First-principles data

## GaInAg2Se2Te2 (C2, No. 5)
DFT-PBEsol results
remark: doubtful: the gap is so narrow that the bands may be crossed or inverted
calculated band gap: 0.13 eV

## Sn4HfS4Se6 (P3m1, No. 156)
PET-OMat-S+D3(BJ) (machine-learned potential) results
lowest optical phonon at the zone centre (negative if imaginary): 12.94 cm⁻¹

## Ni2MnFe3P6O24 (R3, No. 146)
r2SCAN+U results
shear modulus: 56.9 GPa
Young's modulus: 150 GPa
Poisson ratio: 0.31
density: 3.57 g/cm³
hydrostatic bulk modulus: 133 GPa
universal anisotropy index: 0.16

## Na2TcBr6 (P21/c)
r2SCAN+rVV10 results
electron density of states mass: 4.6 m_e
effective density of conduction states at 300 K: 2.5e+20 per cm³
distance to the next conduction band of its spin: 0.05 eV
hole mass: 4.4 m_e
hole density of states mass: 6.4 m_e
effective density of valence states at 300 K: 4e+20 per cm³

## β-Al1.5In0.25Ga0.25O3/β-(Al0.75Ga0.25)2O3 heterostructure, (−201) orientation, at the in-plane lattice constant of β-(Al0.75Ga0.25)2O3
a dielectric-dependent hybrid + SOC results
remark: this method failed a lab check: barrier for holes
hole barrier from the first layer into the second: 0.316 eV

## AuLaO2 (R-3m, No. 166)
HSE06, of the electrons alone, at long wavelengths results
birefringence: 0.028
refractive index: 2.092

## MgBiF6 (P-31c, No. 163)
DFT (r2SCAN) results
field gradient Vzz (Bi): -5.13 ×10²¹ V/m²
field gradient's asymmetry (Bi): 0.00
quadrupole coupling size (Bi): 52.3 MHz
highest NQR line (Bi): 8.72 MHz
field gradient Vzz (Mg): -0.36 ×10²¹ V/m²
field gradient's asymmetry (Mg): 0.00

## CaMg2MnSe4 (I4/mmm)
r2SCAN shifted to the HSE06 gap results
refractive index at 589 nm (across c): 2.69
refractive index at 589 nm (along c): 2.65

## InRh4Te8 (F-43m)
r2SCAN+rVV10 results
states at Fermi level with spin-orbit coupling: 0.34 per eV per atom

## Fe5Si (P-3m1)
DFT (r2SCAN) results
bulk modulus: 177 GPa

## Cd3Be2Se5 (R3m, No. 160)
DFT (r2SCAN) results
lowest optical phonon at the zone centre (negative if imaginary): 22.73 cm⁻¹

## RuSr2LiO6 (I4/m, No. 87)
r2SCAN+SOC results
magnetic moment: 0.10 μB/atom

## SrIn1.75Y0.25O4 (Pnma), random alloy
hybrid DFT (HSE06) results
calculated band gap: 3.69 eV

## SnMg2Te4 (I-42m, No. 121)
revTPSS results
hole mass (harmonic mean over directions): 0.476 m_e

## Co3FeP4O16 (Pm, No. 6)
r2SCAN+U results
elastic constant (C44): 57.2 GPa
elastic constant (C55): 53.3 GPa
elastic constant (C66): 47.9 GPa
elastic constant (C15): -1.9 GPa
elastic constant (C25): -0.7 GPa
elastic constant (C35): -3.8 GPa

## (112)-oriented AlCuAs4 surface (P41, No. 76)
DFT (r2SCAN) results
remark: may be polar
surface energy: 0.69 J/m2

## Ti2Y2O5S2 (I4/mmm, No. 139)
DFT (r2SCAN) results
calculated band gap: 1.14 eV
expt.: band gap 1.9 eV (Ruddlesden-Popper type layered perovskite, tetragonal, powder, UV-vis diffuse reflectance spectroscopy)

## AlPd2Sr2 (Fdd2, No. 43)
DFT (r2SCAN) results
elastic constant (C44): 23.1 GPa
elastic constant (C55): 23.7 GPa
elastic constant (C66): 32.7 GPa

## ZnCs2H4 (I4/mmm, No. 139)
DFT-PBEsol results
lowest optical phonon at the zone centre (negative if imaginary): -322.7 cm⁻¹
mean electronic relative permittivity: 5.068
long-wavelength refractive index (mean over directions): 2.251
birefringence (extraordinary less ordinary index): -0.261

## C4H7CuNO5 (P21/c, No. 14)
r2SCAN+rVV10 results
electron effective mass: 7.30 m_e

## Bi2MgO6 (C2/m, No. 12)
DFT-PBEsol results
remark: doubtful: two programs disagree under PBEsol
refractive index at 589 nm: 2.640
extinction coefficient at 193 nm: 0.884

## Mg4YCa5 (Pmmm, No. 47)
DFT (r2SCAN) results
mean Bader basin volume (Ca): 18.7 Å³
mean Bader basin volume (Y): 53.7 Å³
mean Bader basin volume (Mg): 44.9 Å³

## Fr2Se3 (Cmc21, No. 36)
r2SCAN + SOC results
r2SCAN gap with the coupling: 1.00 eV

## C8H7NO2S (P21/c, No. 14)
r2SCAN+rVV10 results
mean Bader charge (C): 0.06 e
mean Bader charge (H): 0.07 e
mean Bader charge (O): -1.35 e
mean Bader charge (N): -1.19 e
mean Bader charge (S): 2.87 e